CsCuPuS3 (Cmcm); HSE06; calculated min. direct gap: 1.56 eV
BaPb$_2$MnCl$_8$ (#10); HSE06; calculated min. direct gap: 4.25 eV; calculated E$_g$^SOC: 3.66 eV
C$_{13}$H$_{18}$O$_3$ (#4); HSE06; calculated min. direct gap: 5.51 eV; calculated E$_g$^SOC: 5.44 eV
Dy$_2$OSeF$_2$ (#176); HSE06 (remark: 4f levels left out); calculated min. direct gap: 3.85 eV
Ca$_3$Al$_2$Sb$_4$ (#58); r2SCAN+rVV10; calculated min. direct gap: 0.38 eV; calculated E$_g$^SOC: 0.24 eV
Ba$_3$BP$_3$O$_{12}$ (#73); HSE06; calculated min. direct gap: 6.89 eV; calculated E$_g$^SOC: 6.88 eV
Ga$_2$AlN$_3$ (#44); HSE06; calculated min. direct gap: 3.77 eV [measured: Ga2AlN3 (alloy, P63mc): band gap 4.09 eV (film, photoluminescence peak)]
CaBiO2At (I4mm); HSE06; calculated min. direct gap: 2.33 eV; calculated E$_g$^SOC: 1.09 eV; calculated lowest direct energy gap with spin–orbit effects: 1.15 eV
TaSbO$_4$ (#36); HSE06; calculated min. direct gap: 4.18 eV; calculated E$_g$^SOC: 3.87 eV; calculated lowest direct energy gap with spin–orbit effects: 4.15 eV [measured: TaSbO4 (phase not stated): band gap 3.7 eV (powder); TaSbO4 (Pna21): band gap 3.7 eV (powder, diffuse reflectance)]
Sn$_2$(SO$_4$)$_3$ (#148); r2SCAN+rVV10; calculated min. direct gap: 3.61 eV; calculated E$_g$^SOC: 3.49 eV
InP; HSE06; calculated min. direct gap: 1.42 eV; calculated E$_g$^SOC: 1.39 eV [measured: band gap 1.34 eV (298 K), band gap 1.34 eV (zincblende, 300 K, direct)]
Li3TbDy2Se6 (C2/m); HSE06 (remark: 4f levels left out); calculated min. direct gap: 2.93 eV